Computed values

Crystal & Symmetry & System & lab value & Method & Remark & Result \\
\hline
Na2AgVSe4 & Pc & - & - & DFT-HSE06 & - & calculated direct gap E$_g$^dir 1.28 eV \\
Ca$_3$LiN$_4$Nb & P$\bar{1}$, no. 2 & - & - & an optimally tuned hybrid (PBE-based) & - & tuned short-range Hartree–Fock exchange fraction 15.3 %; position variance ⟨r²⟩ − ⟨r⟩² of the tuning Wannier function 2.00 Å² \\
Zn2NBr & Pna21 & - & band gap 3.28 eV & DFT-HSE06 & - & calculated direct gap E$_g$^dir 3.38 eV \\
Br$_5$Sc$_3$Se$_2$ & C2/m, no. 12 & - & - & DFT-HSE06 & - & calculated direct gap E$_g$^dir 2.30 eV \\
KGe5P7 & Pmc21 & - & - & r2SCAN+rVV10 & - & static dielectric constant 8.3 \\
As$_8$O$_{11}$ & P1, no. 1 & - & - & DFT-r2SCAN & - & D$_{calc}$ 3.90 g/cm^3; cohesive energy of the solid 4.03 eV atom⁻¹ \\
GeHHf$_2$ & I4/mcm, no. 140 & - & - & DFT-r2SCAN & - & G 101 GPa; elastic modulus 248 GPa \\
CsInS$_4$Si & I222, no. 23 & - & - & r2SCAN+rVV10 & - & D$_{calc}$ 3.09 g/cm^3; cohesive energy of the solid 3.97 eV atom⁻¹ \\
scheelite O$_4$PY & - & - & - & DFT-r2SCAN & the crystal is unstable & −ΔE$_{rxn}$ with H2O(s) 0.13 eV per molecule \\
VWC & Pmn21 & +1.6% uniaxial strain along [100], other dimensions held & - & MACE-MPA-0 (machine-learned potential) & - & E$_{strain}$ 4.151 meV/atom; uniaxial stress (+ tensile, − compressive) 7.002 GPa \\
O$_4$ScTa & C2/m, no. 12 & temperature: 300 & - & DFT-PBEsol & - & proportion of heat-carrying phonon scattering caused by 4-phonon interactions at 300 K (Peierls-Boltzmann equation, DFT-PBEsol) 6 %; PBEsol BTE phonon MFP at 50% thermal conductivity accumulation at 300 K 47.9 nm \\
AsSc & P6$_3$/mmc, no. 194 & - & AsSc (Fm-3m): formation enthalpy -268 kJ/mol (298 K, thermochemical tables) & r2SCAN+rVV10 & - & E$_{form}$ -1.37 eV atom⁻¹ \\
NbRuNiSi2 & I-4m2 & - & - & AM05 & - & electronic DOS in a window of about ±0.2 eV centered on the Fermi energy 0.547 states/eV per atom \\
Cr$_3$Ga & Pm$\bar{3}$n, no. 223 & - & - & RPBE & - & calculated energy band gap 0.00 eV \\
SiSn & Fm$\bar{3}$m, no. 225 & (001) plane strained biaxially by +1.5%, remaining dimensions unchanged & - & DFT-PBE & - & lowest zone-center optical phonon frequency (negative if imaginary) 157.0 1/cm \\
delafossite TaAgN$_2$ & - & - & - & r2SCAN+rVV10 & - & E$_{form}$ -0.66 eV atom⁻¹ \\
CuH$_3$Ti$_2$ & P4/nmm, no. 129 & - & - & DFT-r2SCAN & - & calculated energy band gap 0.00 eV \\
RuB2-type B$_2$Os & - & ε$_{biax}$ = -1.2% in the (010) plane & unstrained B2Os (Pmmn): volume 9.18 Å³/atom (diffraction) & DFT-r2SCAN & - & mean atomic volume 9.0 Å³ per atom \\
In$_2$LiTi$_2$W & P4/mmm, no. 123 & - & - & DFT-r2SCAN & - & D$_{calc}$ 8.05 g/cm^3; cohesive energy of the solid 4.18 eV atom⁻¹; DOS at E$_F$ 0.617 per eV per atom \\
GaN$_4$Sc$_3$ & Pm$\bar{3}$m, no. 221 & - & - & DFT-HSE06 & - & calculated energy band gap 0.64 eV \\
RhVO4 & Pnc2 & - & - & DFT-r2SCAN & - & energy relative to competing phases 7 meV/atom \\
NbSiC2 & P-4m2 & - & - & DFT-PBEsol & - & mean atomic volume 12.2 Å³ per atom \\
antifluorite Mg$_2$Si & - & ε$_{biax}$ = -1.5% in the (001) plane & - & DFT-r2SCAN & - & E$_{strain}$ 4.415 meV/atom; mean in-plane stress σ$_∥$ (positive = tensile) -2.285 GPa \\
BrCs & Fm$\bar{3}$m, no. 225 & cell parameters taken from CsCl & unstrained BrCs (Pm-3m): band gap 7.3 eV & HSE06@PBE & - & calculated energy band gap 5.84 eV \\
I$_3$MgRb & R$\bar{3}$, no. 148 & - & - & r2SCAN+rVV10 & - & D$_{calc}$ 3.92 g/cm^3; cohesive energy of the solid 2.76 eV atom⁻¹ \\
cubic perovskite cesium cadmium fluoride & Pm-3m, #221 & - & - & DFT-r2SCAN & - & E$_{form}$ -2.73 eV atom⁻¹ \\
Cu$_3$Zr$_4$ & P6/mmm, no. 191 & - & - & DFT-PBE & - & D$_{calc}$ 7.34 g/cm^3; energy relative to competing phases 79 meV/atom; cohesive energy of the solid 5.13 eV atom⁻¹; DOS at E$_F$ 1.41 per eV per atom \\
Mo$_2$NbTa & Fm$\bar{3}$m, no. 225 & - & - & PET-MAD-S 1.6 (machine-learned potential) & - & longitudinal sound speed in the polycrystalline material 4.738 km s⁻¹; shear sound speed (polycrystalline) 2.527 km s⁻¹; Debye temperature (elastic) 328.1 K \\
layered perovskite O$_4$Sr$_2$Ti & - & uniaxial [001] strain of -0.5% & unstrained O4Sr2Ti (I4/mmm): volume 13.58 Å³/atom (diffraction) & rigid-ion Morse (force field) & - & mean atomic volume 13.8 Å³ per atom \\
BaNiF4 & Cmc21 & - & - & r2SCAN+rVV10 & - & D$_{calc}$ 5.33 g/cm^3; energy relative to competing phases 6 meV/atom; cohesive energy of the solid 5.06 eV atom⁻¹ \\
AuHg$_2$Pb$_2$Rb$_3$ & C2/m, no. 12 & - & - & r2SCAN+rVV10 & - & D$_{calc}$ 7.42 g/cm^3; energy relative to competing phases 49 meV/atom; cohesive energy of the solid 2.01 eV atom⁻¹ \\
HfO$_8$Si$_2$Zr & I$\bar{4}$m2, no. 119 & - & - & DFT-PBE & - & mean atomic volume 11.1 Å³ per atom \\